At the HSE06 level, Li5TiN3 [Imm2] shows a computed bandgap of 3.78 eV.

According to PBEsol, Sc2InAlN4 [R-3m, #166] has a length of lattice vector a of 3.145 Å, a lattice parameter c of 30.36 Å, a theoretical density of 5.512 g/cm^3 and a mean distance to the closest neighbouring atom of 2.190 Å.

According to G0W0 with the Bethe-Salpeter equation (from r2SCAN), K2ZrGe2O7 [C2/c, #15] has a computed optical bandgap at the G0W0/BSE level of 5.94 eV, a lowest direct excitonic transition energy from G₀W₀ and the Bethe–Salpeter equation of 5.97 eV and a computed excitonic binding energy entering the optical bandgap of 0.93 eV.

At the r2SCAN+rVV10 level, Li2TeO3 [Cmc21, #36] shows a hydrostatic piezoelectric charge coefficient of 23.4 pC/N, a lowest principal piezoelectric d coefficient (E ∥ polar axis) of -30.0 pC/N, a max. piezoelectric shear coefficient d_shear of 74.3 pC/N and a k²_max (thickness-shear mode) of 40.6 %.

According to r2SCAN+U+rVV10, Fe2O3·2H2O [C2, #5] has a computed minimum vertical gap between the valence and conduction bands of 3.53 eV.

At the PET-OMat-S (machine-learned potential) level, L12 ZrIr3 [Pm-3m] shows a mean atomic volume of 15.7 Å³/atom. When it is measured, the volume is 15.33 Å³/atom (diffraction).

According to r²SCAN, K4O(SO4) [C2, #5] has a theoretical density of 2.29 g/cm^3 and an E_coh of 3.77 eV atom⁻¹.

At the PBE level, Sr2HgSn [Fm-3m, #225] shows a theoretical density of 6.17 g/cm^3, an energy above the lowest-energy combination of other phases of -50 meV atom⁻¹ and an E_coh of 2.30 eV atom⁻¹.

At the r²SCAN level, Ti7AlH2 [P4/mmm, #123] shows a theoretical density of 4.37 g/cm^3, an energy above the lowest-energy combination of other phases of 37 meV atom⁻¹, an E_coh of 4.35 eV atom⁻¹ and a density of states at the Fermi energy of 0.77 per eV per atom.

According to RPBE, a (010)-oriented Co2Ni3Al4 surface [Cmmm, #65] has a RPBE ΔE_ads(*H) of -0.35 eV, a CH3 adsorption energy (RPBE) of 1.00 eV and a difference in adsorption energy (H minus CH3) calculated with the RPBE functional of -1.34 eV.

At the r2SCAN+rVV10 level, SrSn3Se4 [R3m, #160] shows a theoretical density of 5.54 g/cm^3, an energy above the lowest-energy combination of other phases of 32 meV atom⁻¹ and an E_coh of 3.82 eV atom⁻¹.

According to MACE-MPA-0 (machine-learned potential), cubic CdS [F-43m, #216] has a bulk modulus K of 51 GPa. In experiments on CdS (P63mc), the bulk modulus is 62 GPa.

According to PET-OMat-S (machine-learned potential), ordered InP0.5Sb0.5 [R-3m, #166] has a formation energy per atom of 0.02 eV atom⁻¹.

At the r²SCAN level, AgSH [P213, #198] shows a computed bandgap of 1.98 eV.

According to r²SCAN, the (001) surface of HfPoS [Pnma] has a surface energy per unit area of 0.04 J m-2.

At the r²SCAN level, Na3PdO2 [Ibam, #72] shows a theoretical density of 4.19 g/cm^3, an E_coh of 3.30 eV atom⁻¹ and a density of states at the Fermi energy of 0.687 per eV per atom.